DFT results

According to DFT-HSE06, trigonal Ca2MgAl6C6 (space group No. 162) has a calculated electronic band gap of 2.0 eV.

According to DFT-HSE06, orthorhombic ordered Cd0.75Zn0.25O (space group No. 65) has a calculated electronic band gap of 0.9 eV. As measured, Cd0.75Zn0.25O (alloy, Fm-3m) has an optical gap of 2.8 eV.

At the DFT-HSE06 level, tetragonal ScAsTe (space group No. 129) shows a calculated electronic band gap of 0.0 eV.

According to DFT-HSE06, Rb3AsF6 (space group R3) has a calculated electronic band gap of 6.5 eV.

At the r2SCAN+rVV10 level, MgGa2Br8 (space group C2/c) shows a calculated electronic band gap of 3.5 eV.

According to DFT-PBEsol, FeCoNi4 (space group Pmm2) has a calculated electronic band gap of 0.0 eV.

At the r2SCAN+rVV10 level, monoclinic Sn4Se3SC4N4F4 (space group No. 6) ((001) biaxial strain, ε = +0.75%) shows a calculated electronic band gap of 2.7 eV.

According to DFT-HSE06, tetragonal Li2InAlTe4 (space group No. 82) has a calculated electronic band gap of 2.6 eV.

At the DFT-r2SCAN level, monoclinic ZrGeO4 (space group No. 8) (lattice parameters set to TiGeO4 values) (remark: doubtful: two programs disagree under PBEsol) shows a calculated electronic band gap of 4.1 eV.

According to r2SCAN+SOC, a tetragonal CaMgBi(100) slab (space group No. 139) (t_film = 4.5 Å) has a calculated electronic band gap of 0.2 eV.

At the DFT-r2SCAN level, Cu7Sn6Bi2 (space group P-3m1) shows a calculated electronic band gap of 0.0 eV.

According to GW (G0W0 from r2SCAN), cubic perovskite SrGeO3 has a calculated electronic band gap of 2.6 eV. Measurements on it find a band gap of 2.8 eV (cubic perovskite).

According to HSEsol, tetragonal InScCu2O2Te2 (space group No. 99) has a calculated electronic band gap of 0.0 eV.

At the DFT-HSE06 level, cubic RhF3 (space group No. 227) shows a calculated electronic band gap of 3.2 eV.

At the DFT-HSE06 level, orthorhombic HgZn2Te3 (space group No. 44) shows a calculated electronic band gap of 1.3 eV.

According to DFT-r2SCAN, orthorhombic Bi2CdIrO8 (space group No. 65) has a calculated electronic band gap of 0.0 eV.

At the LDA (VWN) level, tetragonal Ga3NP2 (space group No. 119) (-3% axial strain along [001] at fixed cross-section) shows a calculated electronic band gap of 0.4 eV.

According to DFT-HSE06, cadmoselite (CdSe) has a calculated electronic band gap of 1.6 eV. Measurements on it find a band gap of 1.73 eV (wurtzite).

At the DFT (LDA) level, trigonal IrTeBr (space group No. 156) (lattice parameters set to IrTeCl values) shows a calculated electronic band gap of 0.8 eV.

At the DFT-HSE06 level, triclinic C28H22CuN8O6 (space group No. 2) shows a calculated electronic band gap of 3.2 eV.

According to GW (G0W0 from r2SCAN), rhombohedral ordered Mg0.75Hg0.25Se (space group No. 166) has a calculated electronic band gap of 1.0 eV.

According to DFT-HSE06, orthorhombic Ni2Pt5Si (space group No. 55) has a calculated electronic band gap of 0.0 eV.

At the r2SCAN+rVV10 level, monoclinic C12H15NO8S (space group No. 4) shows a calculated electronic band gap of 5.2 eV.

According to DFT-r2SCAN, orthorhombic Sn4SSe2Te (space group No. 65) (lattice parameters set to Pb4SSe2Te values) has a calculated electronic band gap of 0.0 eV.